Simulation summary

SbBrCl₂F₆ (#2); r2SCAN+D4; mean atomic volume: 18.8 A^3/atom
Zr2AlN (P63/mmc); PET-OMAD-S (machine-learned potential); mean atomic volume: 16.1 A^3/atom
CsLaS2 (R-3m); r2SCAN+rVV10; mean atomic volume: 32.3 A^3/atom
ZrFe2Ge2 (I4/mmm); r²SCAN; mean atomic volume: 15.4 A^3/atom
Rb₂AlS₂I (#12); HSEsol; mean atomic volume: 34.9 A^3/atom
Ra₃ScPo₂S₃ (#42); r2SCAN+rVV10; mean atomic volume: 35.9 A^3/atom
BaMgCdAs2 (I-4m2); r2SCAN+rVV10; mean atomic volume: 25.7 A^3/atom
w-boron nitride, at 6 GPa; PW91; mean atomic volume: 5.9 A^3/atom; vs experimental value: BN (F-43m) at ambient pressure: volume 5.91 Å³/atom (diffraction)
ordered Ta₀.₅Nb₀.₅P (#187); GGA-PBEsol; mean atomic volume: 15.6 A^3/atom
Li₂ClF (#123); GGA-PBEsol; mean atomic volume: 12.7 A^3/atom
Nb₂AlC MAX phase, +1.2% uniaxial strain along [0001]; GGA-PBEsol; mean atomic volume: 14.4 A^3/atom
KLa₃O₂N₂ (#8); r2SCAN+rVV10; mean atomic volume: 18.4 A^3/atom